DFT results

Within r2SCAN+rVV10, mercury sulfide in P63/m, no. 176 is found to have an energy above the convex hull of 139 meV atom⁻¹, a cohesive energy per atom of 2.01 eV/atom, a mass per unit volume of 6.29 g/cc and a heat of formation with spin-orbit effects included of -0.114 eV/atom. In the lab, HgS (P3121) shows a density of 8.09 g/cm³ (vermilion). In the lab, HgS (phase not stated) shows a cohesive energy of 95 kcal/mol. In the lab, HgS (α (cinnabar), P3121) shows a formation enthalpy of -58.2 kJ/mol (298 K).

Within DFT (r2SCAN), the barium strontium uranium oxide Ba2SrUO6 in P21/c, no. 14 is found to have a shear elastic modulus of 41.1 GPa, an E-modulus of 108 GPa, a transverse contraction ratio of 0.32, a mass per unit volume of 6.63 g/cc, a bulk modulus (K) of 97.4 GPa and a universal anisotropy index A^U of 0.14.

Within DFT (r2SCAN), the strontium yttrium aluminum sulfide Sr2YAlS5 in Cmc21, no. 36 is found to have an εs of 12.1.

The (1 0 0) face of Mn4OF6 in P42/nmc, no. 137 (top layer Mn2OF2, then 2 F, from the bulk band edges) was studied in hybrid DFT (HSE06), where its CBM depth below vacuum equals 1.80 eV.

Within DFT (r2SCAN), the (010) surface of La4N2Se2S in C2/m (ending in La4N2Se2S over La4N2Se2S) is found to have a calculated E_gap at the surface of 1.08 eV.

Ho replacing Zn in ordered inverse spinel zinc orthostannate in P4122, no. 91 (4c position, (x, y, z) = (0.25, 0.25, 0.38), growth chemical potentials minimizing the defect's E_form) was studied in r2SCAN with HSE06 band edges, where its formation energy (EF = Eg/2) equals -0.19 eV.

the barium copper iridium oxide Ba2CuIr3O12 in P-1, no. 2 was studied in r2SCAN+U, where its electric field gradient Vzz at Ba equals -16.2 ×10²¹ V/m², its quadrupole asymmetry parameter for barium equals 0.15, its modulus of the barium nuclear quadrupole coupling e²Qq/h equals 92.3 MHz, its highest Ba NQR frequency equals 46.3 MHz, its electric field gradient Vzz at Cu equals -11.7 ×10²¹ V/m² and its quadrupole asymmetry parameter for copper equals 0.22.

Mo2CoNi intermetallic in Pmmm, no. 47 was studied in DFT (r2SCAN), where its total magnetic moment per atom equals 0.00 μ_B/atom.

Within DFT (r2SCAN), V5Ru2Rh intermetallic in I4/mmm, no. 139 is found to have a ρ × λ (worst axis) of 10.4 ×10⁻¹⁶ Ω m² and a transport spin polarization of 12 %.

Within DFT (r2SCAN), CaIr6Al12 intermetallic in R-3m, no. 166 is found to have an electric field gradient Vzz at Ca of -0.68 ×10²¹ V/m², a quadrupole asymmetry parameter for calcium of 0.00, a modulus of the calcium nuclear quadrupole coupling e²Qq/h of 0.669 MHz and a highest Ca NQR frequency of 0.143 MHz.

Ca4Mg4Fe3H22 in P-43m was studied in hybrid DFT (HSE06), where its calculated Eg^dir equals 3.82 eV and its calculated E_gap with SO coupling equals 3.80 eV.

The (100) surface of γ-Ca2SiO4 in Pnma was studied in DFT (r2SCAN), where its E_vac − E_VBM equals 4.55 eV.

Within r2SCAN with HSE06 band edges, F replacing O in zinc zirconium niobium oxide ZnZrNb2O8 in P2, no. 3 (2e (0.28, 0.8, 0.81)) is found to have a transition level ε(1+/0) measured from the VBM of 4.15 eV and a transition level ε(0/1-) measured from the VBM of 4.20 eV.

Within DFT (r2SCAN), the europium tin oxide Eu2Sn3O8 in C2/m, no. 12 is found to have a closest Sn–O contact distance of 2.06 Å and a closest Eu–O contact distance of 2.40 Å.

Within HISS, Fr2GeCl4 in I4/mmm, no. 139 is found to have a wavenumber of the lowest-lying optical phonon at the Brillouin zone centre (negative if imaginary) of -161.2 cm⁻¹.

Within r2SCAN+rVV10 with HSE06 band edges, a vacant Cd site in ordered CdSe0.5S0.5 in P3m1, no. 156 (Wyckoff position 1b at (1/3, 2/3, 0.48)) (remark: further charges may be stable) is found to have a FWHM at 300 K of the luminescence from electron capture by a centre of charge -1 of 0.32 eV.

the lithium magnesium indium oxide LiMgInO3 in Imm2, no. 44 was studied in DFT (r2SCAN), where its length of lattice vector a equals 3.097 Å, its lattice parameter b equals 4.268 Å, its cell length c equals 9.279 Å, its mass per unit volume equals 5.253 g/cc and its nearest-neighbor distance averaged over all atoms equals 2.128 Å.

Within hybrid DFT (HSE06), Hf2ON2 in C2/m, no. 12 is found to have a calculated Eg^dir of 3.66 eV, a mass per unit volume of 9.67 g/cc and an E_compound − E_competing phases of 179 meV atom⁻¹.

Within DFT (r2SCAN), Ba4IrAg2 in C2/m (remark: metallic, and in good metals electrons carry most of the heat) is found to have a bulk-to-shear modulus ratio of 1.99, a longitudinal sound velocity of 2.48 km s⁻¹, a shear wave velocity of 1.36 km s⁻¹, an average sound velocity of 1.52 km s⁻¹, a Debye temperature θD of 133 K and a minimum lattice thermal conductivity κ_min of 0.25 W/mK.

Al on Ga's site in SrGaAlS4 in P4/nbm (in the growth that favours it most) was studied in r2SCAN with HSE06 band edges, where its formation energy (EF = Eg/2) equals -0.06 eV.

Within r2SCAN+rVV10, amorphous Zn0.63Sn0.29Al0.08O1.33 (remark: a learned potential made the glass) is found to have a mass density ρm of 5.814 g/cc, an E-modulus of 108.092 GPa, an average cation coordination number of 4.788, a bond length averaged over all bonds of 2.007 Å and an energy of formation ΔEf of -1.772 eV/atom.

Within r2SCAN+U, Pu(OH)2Br in P21/m, no. 11 is found to have a total magnetic moment per atom of 0.00 μ_B/atom.

In7GeIrO8 in F-43m, no. 216 was studied in DFT (r2SCAN), where its bulk modulus B equals 134 GPa.

Within DFT (r2SCAN), powellite (calcium molybdate) (+2% biaxial strain in (001), no Poisson relaxation) is found to have a wavenumber of the lowest-lying optical phonon at the Brillouin zone centre (negative if imaginary) of 118.2 cm⁻¹, a direction-averaged optical dielectric constant of 3.643, an isotropically averaged refractive index n(λ → ∞) of 1.909 and an extraordinary minus ordinary refractive index of -0.001. Measurements on unstrained CaMoO4 (powellite, I41/a) find a size of the birefringence of 0.011 (at 589 nm). Measurements on unstrained CaMoO4 (powellite, tetragonal, I41/a) find a refractive index of 1.974 (at 589 nm).

the palladium copper telluride Pd6CuTe in C2/m, no. 12 was studied in DFT (r2SCAN), where its reflectance at a wavelength of 450 nm equals 55 %, its reflectance at a wavelength of 550 nm equals 62 %, its reflectance at a wavelength of 633 nm equals 65 % and its reflectance at a wavelength of 650 nm equals 65 %.

Within DFT (r2SCAN), the calcium platinum oxide Ca9Pt2O9 in I4/mmm, no. 139 is found to have a calculated band gap Eg of 0.00 eV.

Within MACE-MPA-0 (machine-learned potential), Pb3S2Se in I4/mmm, no. 139 is found to have a wavenumber of the lowest-lying optical phonon at the Brillouin zone centre (negative if imaginary) of -28.34 cm⁻¹.

LaAg2Ga intermetallic in Amm2, no. 38 was studied in DFT (r2SCAN), where its closest Ga–Ga contact distance equals 2.64 Å, its closest Ag–Ga contact distance equals 2.72 Å and its closest La–Ag contact distance equals 3.11 Å.

The (1 1 0) face of manganese metagermanate in C2/c, no. 15 (top layer O, then Mn, from the bulk band edges) was studied in r2SCAN+U, where its CBM depth below vacuum equals 4.26 eV.

calcium oxide was studied in r2SCANh, of the electrons alone, at long wavelengths, where its birefringence magnitude equals 0.000 and its index of refraction equals 1.837. When it is measured, the refractive index is 1.837 (at 600 nm).

Within HSE12s, IrPb intermetallic in P63/mmc, no. 194 is found to have a near-Fermi-level density of states (DOS, window half-width ≈ 0.4 eV) of 0.348 states/eV per atom.

Within DFT (r2SCAN), NbCuZn in P21/m is found to have an average Bader charge of Nb of 0.44 e, an average Bader charge of Cu of -0.21 e and an average Bader charge of Zn of -0.23 e.